Computed values

formula & symmetry & system & theory & result & expt. \\
\hline
2H-silicon carbide & P6$_{3}$mc, #186 & (0001) biaxial strain, ε = +1.6% & PET-OMat-S (machine-learned potential) & mean lattice thermal conductivity at 300 K 295.9 W/(m K); lattice thermal conductivity across the c axis at 300 K 304.6 W/(m K); lattice thermal conductivity along the c axis at 300 K 278.6 W/(m K); mean lattice thermal conductivity at 300 K with a single isotope of each element 327.6 W/(m K) & unstrained SiC (4H, P63mc): thermal conductivity 345 W/(m K) (single crystal, along c, 300 K, semi-insulating); unstrained SiC (6H, P63mc): thermal conductivity 490 W/(m K) (single crystal, in the basal plane, 300 K, high purity); unstrained SiC (α, P63mc): thermal conductivity 490 W/(m K) (300 K) \\
rock-salt PbSe & Fm-3m & - & DFT-PBEsol & mean lattice thermal conductivity at 300 K 1.908 W/(m K); mean lattice thermal conductivity at 300 K with a single isotope of each element 1.918 W/(m K) & thermal conductivity 0.017 W/(cm K), or 1.7 W/(m K) (298 K, lattice part) \\
orthorhombic iron(II) disulfide & - & - & PET-OMAD-S+D3(BJ) (machine-learned potential) & mean lattice thermal conductivity at 300 K 73.31 W/(m K); mean lattice thermal conductivity at 300 K with a single isotope of each element 78.50 W/(m K) & FeS2 (Pa-3): thermal conductivity 48 W/(m K) (300 K, steady-state longitudinal heat flow) \\
GaAlP2 & P3m1 & - & PET-OMAD-S+D3(BJ) (machine-learned potential) & mean lattice thermal conductivity at 300 K 45.80 W/(m K); lattice thermal conductivity across the c axis at 300 K 49.71 W/(m K); lattice thermal conductivity along the c axis at 300 K 37.98 W/(m K); mean lattice thermal conductivity at 300 K with a single isotope of each element 46.96 W/(m K) & - \\
ZB gallium arsenide & - & at p = 2 GPa & PET-OMat-S+D3(BJ) (machine-learned potential) & mean lattice thermal conductivity at 300 K 36.68 W/(m K); mean lattice thermal conductivity at 300 K with a single isotope of each element 37.51 W/(m K) & GaAs (F-43m) at ambient pressure: thermal conductivity 0.46 W/(cm K) (300 K) \\
wurtzite gallium nitride & - & - & PET-OMat-S (machine-learned potential) & mean lattice thermal conductivity at 300 K 188.6 W/(m K); lattice thermal conductivity across the c axis at 300 K 191.9 W/(m K); lattice thermal conductivity along the c axis at 300 K 181.9 W/(m K); mean lattice thermal conductivity at 300 K with a single isotope of each element 252.2 W/(m K) & thermal conductivity 2 W/(cm K) (approximate), thermal conductivity 2 W/(cm K) (single crystal, 1e+18 carriers per cm³, in the basal plane, 298 K, n-type, laser flash), thermal conductivity 200 W/(m K) (along c) \\
wurtzite zinc telluride & - & at p = 1.5 GPa & PET-OMAD-S (machine-learned potential) & mean lattice thermal conductivity at 300 K 16.75 W/(m K); lattice thermal conductivity across the c axis at 300 K 16.01 W/(m K); lattice thermal conductivity along the c axis at 300 K 18.22 W/(m K); mean lattice thermal conductivity at 300 K with a single isotope of each element 17.53 W/(m K) & ZnTe (F-43m) at ambient pressure: thermal conductivity 0.18 W/(cm K), or 18 W/(m K) (300 K, lattice part); ZnTe (cubic, F-43m) at ambient pressure: thermal conductivity 0.18 W/(cm K) (300 K) \\
tetragonal TiSi$_{2}$C$_{3}$ & I$\bar{4}$m2, #119 & (001) biaxial strain, ε = -1% & PET-OMAD-S (machine-learned potential) & mean lattice thermal conductivity at 300 K 114.8 W/(m K); lattice thermal conductivity across the c axis at 300 K 141.4 W/(m K); mean lattice thermal conductivity at 300 K with a single isotope of each element 127.6 W/(m K) & - \\